{"compound": "BNiTa", "space_group": "Cmcm, orthorhombic", "method": "DFT (r2SCAN)", "formation energy [eV/atom]": -0.64}
{"compound": "Al3O7Sb", "space_group": "R3m, rhombohedral", "method": "DFT (PBEsol)", "formation energy [eV/atom]": -2.39}
{"compound": "Ge5Te6", "space_group": "R-3m, rhombohedral", "method": "rev-vdW-DF2", "formation energy [eV/atom]": -0.08}
{"compound": "AgBaNdS3", "space_group": "Cmcm, orthorhombic", "method": "r2SCAN+rVV10", "formation energy [eV/atom]": -1.91}
{"compound": "Co6PtRh", "space_group": "P4/mmm, tetragonal", "method": "DFT (r2SCAN)", "formation energy [eV/atom]": -0.04}
{"compound": "B2 AgSc", "method": "rev-vdW-DF2", "formation energy [eV/atom]": -0.31, "expt.": "formation enthalpy = -0.272 eV/atom"}
{"compound": "ordered K2NaAs0.5Sb0.5", "space_group": "P-6m2, hexagonal", "method": "hybrid DFT (HSE06)", "formation energy [eV/atom]": -0.46}
{"compound": "ordered In0.4Sc0.6N", "space_group": "C2/m, monoclinic", "method": "DFT (PBEsol)", "formation energy [eV/atom]": -1.13}
{"compound": "CaO6TaV", "space_group": "Cm, monoclinic", "method": "vdW-DF2", "formation energy [eV/atom]": -3.17}
{"compound": "LiPrTe", "space_group": "P4/nmm", "method": "DFT (r2SCAN)", "formation energy [eV/atom]": -1.12}
{"compound": "Zn4MoO7", "space_group": "R3", "method": "DFT (r2SCAN)", "formation energy [eV/atom]": -1.64}
{"compound": "Ta2Pb", "space_group": "Cmcm", "method": "DFT (PBEsol)", "formation energy [eV/atom]": 0.33}
{"compound": "Li3Mn2Br8", "space_group": "C2/m", "method": "r2SCAN+U+rVV10", "formation energy [eV/atom]": -1.27}
{"compound": "InMg2O6Sb", "space_group": "R3, rhombohedral", "method": "DFT (r2SCAN)", "formation energy [eV/atom]": -2.25}
{"compound": "O7Sr3Zr2", "space_group": "Cmc21, orthorhombic", "method": "DFT (r2SCAN)", "formation energy [eV/atom]": -3.48}
{"compound": "Ca2Fe2O5", "space_group": "Pnma, orthorhombic", "method": "RPBE", "formation energy [eV/atom]": -1.95, "expt.": "formation enthalpy = -2130.1 kJ/mol (298 K)"}